formula & space group & case & theory & remark & result & lab value \\
\hline
trigonal ZrNbC & P$\bar{3}$m1, trigonal & 2 + 2 superlattice & PBEsol & - & volume 15 Å³ per atom & - \\
hexagonal copper thiocyanate (CuSCN) & P6$_{3}$mc, hexagonal & - & r2SCAN & - & rms displacement at 298 K (S, c) 0.100 Å; rms displacement at 298 K (S, perpendicular to c) 0.129 Å & - \\
Ta3Nb4Rh & P4/mmm & - & r2SCAN & - & electrons per atom (filled shells, Ta 5d) 3.9; band centre from the Fermi level (filled shells, Ta 5d) -1.76 eV; electrons per atom (filled shells, Nb 4d) 4.2; band centre from the Fermi level (filled shells, Nb 4d) -2.03 eV; electrons per atom (filled shells, Rh 4d) 8.2; band centre from the Fermi level (filled shells, Rh 4d) -3.31 eV & - \\
rhombohedral TiSHCl & R3m, rhombohedral & - & rVV10 & - & lowest optical phonon at the zone centre (negative if imaginary) 181.3 cm⁻¹ & - \\
monoclinic iron(III) oxyfluoride (FeOF) & P2$_{1}$, monoclinic & - & r²SCAN+U & - & hole mass (at 7° from c) 1.4 m_e; hole mass (along b) 3.7 m_e; hole mass (at 7° from the normal to the bc plane) 4.1 m_e & - \\
triclinic selenium disulphide (SeS$_{2}$) & P1, triclinic & - & r²SCAN+rVV10 & - & gap slope with pressure -231 meV/GPa; theoretical gap slope with log volume 2.32 eV; theoretical least direct gap slope with log volume 1.11 eV; hydrostatic bulk modulus 10.0 GPa & - \\
orthorhombic Sr$_{2}$NiAs$_{3}$ & Fmmm, orthorhombic & - & r2SCAN & - & mean interband ε2 from 800 to 2500 nm 13 & - \\
monoclinic V$_{2}$NiCu & Pm, monoclinic & - & r2SCAN & - & net moment 0.0 μB per atom & - \\
P4/mbm Hf3Ge2(100) on Fm-3m Au(111), fit 2 & - & - & r²SCAN+rVV10 & - & work of separation 3.42 J/m²; shortest distance across 2.53 Å; contact potential -1.78 eV & - \\
cubic Ti$_{3}$Sn & Pm$\bar{3}$m, cubic & - & PBEsol & - & density of states within about 0.2 eV of the Fermi level 1.456 states/eV per atom & - \\
largely disordered BeTa deposited on amorphous HfO$_{2}$, with 4.5 O/nm² at the interface & - & - & r²SCAN with HSE06 band edges & a learned potential made the glass; doubtful & hole barrier 4.211 eV & - \\
tetragonal CuZn$_{2}$InSe$_{4}$ & I$\bar{4}$2m, tetragonal & - & r2SCAN & - & largest Pockels coefficient 2.62 pm/V; largest n3r 61.2 pm/V; largest n3r over the permittivity along the field 5.48 pm/V & - \\
GeSi3 & P-4m2 & at 300 K & r2SCAN & - & cubic forces at classical thermal displacements percent of harmonic 14; four phonon percent of heat carrying phonons scattering 6; tunnelling percent of conductivity 0.00 & - \\
orthorhombic lithium metastannate (Li$_{2}$SnO$_{3}$) & Fddd, orthorhombic & - & G₀W₀@r²SCAN (with r²SCAN's spin-orbit coupling added) & - & theoretical least direct gap by G0W0 with spin-orbit coupling 6.06 eV; theoretical excess of the least direct gap over the band gap by G0W0 with spin-orbit coupling 0.00 eV & - \\
triclinic Eu$_{3}$BiO$_{7}$ & P$\bar{1}$, triclinic & - & r2SCAN & - & mean Bader charge (Eu) 2.09 e; mean Bader charge (Bi) 2.59 e; mean Bader charge (O) -1.27 e & - \\
LaPdCuSi2 & I-4m2 & neutral Pd vacancy, Pd-rich & r2SCAN & - & defect formation energy 2.2 eV & - \\
tetragonal Ta$_{2}$RuB$_{2}$ & P4/mbm, tetragonal & - & r2SCAN & - & unscreened plasma energy of free electrons 4.20 eV; least unscreened plasma energy over polarisations 3.86 eV; sunlight absorbed by an opaque piece 42 %; daylight through a 10 nm film 21 %; width of hyperbolic range 0.00 eV; mean interband ε2 from 800 to 2500 nm 40 & - \\
monoclinic Tl$_{3}$TbAc$_{2}$Te$_{6}$ & C2/m, monoclinic & - & r²SCAN+rVV10 & 4f levels left out & energy above hull 25 meV/atom; density 7.28 g/cm³; formation energy with spin-orbit coupling -1.246 eV/atom & - \\
tetragonal beryllium telluride (BeTe) & P4$_{2}$/mnm, tetragonal & - & AM05 & - & mean electronic relative permittivity 7.033; long-wavelength refractive index (mean over directions) 2.652; birefringence (extraordinary less ordinary index) -0.048 & BeTe (F-43m): electronic permittivity = 6.9, refractive index = 2.65 (at 589 nm) \\
chalcopyrite CuInSe2 & I-42d & - & BLYP & - & elastic constant C33 61.2 GPa; elastic constant C44 28.9 GPa; elastic constant C66 29.0 GPa & - \\
hexagonal NaBC & P$\bar{6}$m2, hexagonal & - & PBEsol & - & lowest optical phonon at the zone centre (negative if imaginary) 220.0 cm⁻¹ & - \\
KMnF4 & P21/c & - & r²SCAN+U & - & elastic constant (C46) -6.9 GPa & - \\
tetragonal Sc$_{4}$Mg$_{3}$Ni & P4/mmm, tetragonal & (100) slab, outermost layer half a layer of Sc, subsurface Mg$_{3}$Ni & r2SCAN & - & work function 3.2 eV & - \\
rhombohedral Ti$_{2}$InS & R3m, rhombohedral & - & PBEsol & - & bulk modulus 111 GPa & - \\
cubic Fr$_{2}$PdBr$_{6}$ & Fm$\bar{3}$m, cubic & - & r²SCAN+rVV10 & - & volume 34 Å³ per atom & - \\
aphthitalite (tripotassium sodium disulfate) & - & - & r2SCAN & - & electronic permittivity 2.27; ionic permittivity 5.10; refractive index 1.51; birefringence 0.013; reflectance below the gap 0.041; electronic polarisability 14.4 Å³ per formula unit & refractive index = 1.493 (glaserite, at 589 nm, in the basal plane), size of the birefringence = 0.006 (glaserite) \\
Pd3VTe4 & R3m & - & r²SCAN+rVV10 & - & wavelength (dip in reflectance) 500 nm; reflectance (dip in reflectance) 39 % & - \\
tetragonal La$_{2}$AcO$_{4}$Br & P4/mmm, tetragonal & - & r2SCAN & - & field gradient Vzz (La) 22.1 ×10²¹ V/m²; field gradient's asymmetry (La) 0.00; quadrupole coupling size (La) 110 MHz; highest NQR line (La) 23.6 MHz; field gradient Vzz (Ac) -14.1 ×10²¹ V/m²; field gradient's asymmetry (Ac) 0.00 & - \\
rhombohedral MgPbSSe & R3m, rhombohedral & - & PBEsol & - & volume 23 Å³ per atom & - \\
rhombohedral silver(I) orthoborate (Ag$_{3}$BO$_{3}$) & R$\bar{3}$c, rhombohedral & $\mathrm{V_{O}}^{0}$ center, O-rich & r2SCAN & - & defect formation energy 3.5 eV & - \\
a-Nb$_{0.93}$La$_{0.07}$O$_{2.43}$ & - & - & r²SCAN+rVV10 & a learned potential made the glass & mean Born charge (La) 4.85 e; mean Born charge (Nb) 6.22 e; mean Born charge (O) -2.52 e & - \\
cubic Cu$_{2}$HfGa & Fm$\bar{3}$m, cubic & - & r2SCAN & - & elastic constant (C11) 182 GPa; elastic constant (C12) 133 GPa; elastic constant (C44) 67.5 GPa & - \\